Computed values

| Formula | Space group | System | experiment | Theory | Remark | Result |
|---|---|---|---|---|---|---|
| alpha-quartz SiO2 | P3221 | hydrogen interstitial neighboring a nitrogen-for-oxygen substitution | - | r²SCAN | N_O–H_i(-2) is lower with its parts further apart | pairing energy for N_O (q = -1) + H_i (q = -1) ⇌ (N_O–H_i) (q = -2) (isolated defects minus complex) -0.93 eV |
| TaPd2Ag | P4/mmm | - | - | r²SCAN | - | absorptive part ε_2 of the interband dielectric function averaged from 800 to 2500 nm 37 |
| silicon replacing germanium at the interface between Y3Ge5(0001) and Ge(111) | - | 1.2×10¹⁴ cm⁻² | - | r²SCAN | an idealized interface; this method failed its lab check | energy difference ΔE for Ge-site substitution in bulk-like Ge, measured from the main interface site 0.01 eV; substitutional dopant energy in the sixth germanium atomic layer from the interface, referenced to the primary interface site 0.01 eV; energy at the substitutional site in the third Ge atomic layer relative to the main interface site 0.00 eV; energy at the substitutional site in the second Ge atomic layer relative to the main interface site 0.01 eV; relative energy E_rel on a lattice site in the 1st atomic plane of Ge (main interface site taken as zero) 0.16 eV; relative energy (Ge site in the 2nd atomic layer of Y3Ge5 vs. main interface site) 0.18 eV |
| Ba2Pd2Bi | C2/c | - | - | r2SCAN+rVV10 | - | interband contribution to ε_2 at 3 eV 9.8; interband contribution to ε_2 at 5 eV 6.4 |
| Ca2AlO3Cl | P4/nmm | - | - | r2SCAN+rVV10 | - | occupation n_3p per Al atom 0.7; mean energy of the filled aluminum 3p states measured from the valence band edge -4.16 eV; occupation n_2p per O atom 5.3; mean energy of the filled oxygen 2p states measured from the valence band edge -2.55 eV; occupation n_3p per Cl atom 5.7; mean energy of the filled chlorine 3p states measured from the valence band edge -3.02 eV |
| Sr4CuAu3 | Pmm2 | - | - | r²SCAN | - | orbital-resolved DOS at E_F for Sr 4d (eV⁻¹ per Sr atom) 0.68; orbital-resolved DOS at E_F for Cu 3d (eV⁻¹ per Cu atom) 0.058; orbital-resolved DOS at E_F for Au 5d (eV⁻¹ per Au atom) 0.046 |
| Ag2CdSiSe4 | I-42m | fluorine-for-selenium substitution, Δμ at the growth limit of lowest defect ΔH_f | - | r2SCAN+rVV10 with HSE06 band edges | - | formation energy at the VBM for charge state +1 0.63 eV; formation energy at the VBM for charge state 0 2.01 eV; formation energy at the VBM for charge state -1 3.50 eV |
| Ti3CO2 | Fddd | - | - | r²SCAN | - | hyperbolic bandwidth 0.00 eV; absorptive part ε_2 of the interband dielectric function averaged from 800 to 2500 nm 46 |
| Ca2Zn5Si3 | P-4m2 | - | - | r²SCAN | - | absorption cross section per unit volume of a small sphere in water from 400 to 700 nm 12 μm²/μm³; absorption cross section per unit volume of a small sphere in water from 700 to 1350 nm 4.5 μm²/μm³ |
| TiSiC2 | Pmn21 | - | - | r²SCAN | - | formation enthalpy -0.3 eV/atom |
| alpha-Al2O3 | R-3c | oxygen vacancy defect neighboring a magnesium-for-aluminum substitution | - | r²SCAN | - | E(d = 3.22 Å) − E(nearest pair) for q = +1 (lowest found) 0.48 eV; E(d = 3.43 Å) − E(nearest pair) for q = +1 (lowest found) 0.48 eV; E(d = 3.56 Å) − E(nearest pair) for q = +1 (lowest found) 0.46 eV; E(d = 3.86 Å) − E(nearest pair) for q = +1 (lowest found) 0.32 eV; E(d = 4.16 Å) − E(nearest pair) for q = +1 (lowest found) 0.23 eV; E(d = 4.33 Å) − E(nearest pair) for q = +1 (lowest found) 0.38 eV |
| ZnInAlSe4 | I-4 | - | - | r2SCAN+rVV10 and r2SCAN | - | mean polar LO phonon energy 28 meV |
| Cd3Be2O5 | Pca21 | - | - | r²SCAN | - | crystal density 6.81 g cm⁻³; E_compound − E_competing phases 39 meV atom⁻¹; cohesion energy 4.41 eV/atom; electronic DOS g(E_F) 0.01 per eV per atom |
| Hg2SnCl2 | R-3m | - | - | HSE | - | calculated E_g (direct) 1.50 eV; calculated fundamental gap including spin–orbit effects 1.47 eV; calculated direct band gap with SOC 1.47 eV |
| Tl3Sc2CrSe6 | C2/m | - | - | r2SCAN+rVV10 | - | hull distance 20 meV atom⁻¹; cohesion energy 4.14 eV/atom; crystal density 6.86 g cm⁻³; formation energy with SOC -1.155 eV/atom |
| La6AlSn | P4/mmm | - | - | r²SCAN | metallic, and in good metals electrons carry most of the heat | K/μ 1.72; longitudinal acoustic velocity 3.36 km/s; transverse acoustic velocity 1.92 km/s; average acoustic velocity 2.14 km/s; θ_Debye 201 K; minimum lattice thermal conductivity 0.40 W/mK |
| SrLaCuSe3 | Cmcm | - | - | r2SCAN+rVV10 | - | calculated hydrostatic deformation potential of the lowest direct gap (dE/d ln V) -0.22 eV; bulk modulus under hydrostatic loading 48.3 GPa |
| cubic Mg2Sn | - | - | electronic permittivity = 15.5, refractive index = 4.2 (at 550 nm, approximate value) | HSE | - | electronic part of the relative permittivity (ε_el) 15.7; refraction index 3.96; birefringence magnitude 0.000; R (below E_g) 0.356; optical polarizability 15.3 Å³ per formula unit |
| La6NiBi2 | P-62m | - | - | r2SCAN+rVV10 | - | orbital-resolved DOS at E_F for La 5d (eV⁻¹ per La atom) 0.86; orbital-resolved DOS at E_F for La 4f (eV⁻¹ per La atom) 0.085; orbital-resolved DOS at E_F for Ni 3d (eV⁻¹ per Ni atom) 0.26; orbital-resolved DOS at E_F for Bi 6s (eV⁻¹ per Bi atom) 0.014; orbital-resolved DOS at E_F for Bi 6p (eV⁻¹ per Bi atom) 0.11 |
| L12 Pd3Sn | - | - | - | r²SCAN | - | formation enthalpy -0.5 eV/atom |
| Ba8PtN2 | C2/c | - | - | r2SCAN+rVV10 | - | formation enthalpy -0.5 eV/atom |
| LiCuAs (311) surface | F-43m | - | - | GGA-PBEsol | - | specific surface energy 0.8 J/m^2 |
| KInMo2O8 | P-3m1 | - | KInMo2O8 (Pnma): volume = 15.81 Å³/atom (diffraction) | PET-OMat-S (machine-learned potential) | - | volume 19 Å³ per atom |
| BeSiSb2 | I-42d | at 300 K | - | r2SCAN+rVV10 | - | 50% thermal conductivity accumulation frequency 67 cm⁻¹; 90% thermal conductivity accumulation frequency 110 cm⁻¹ |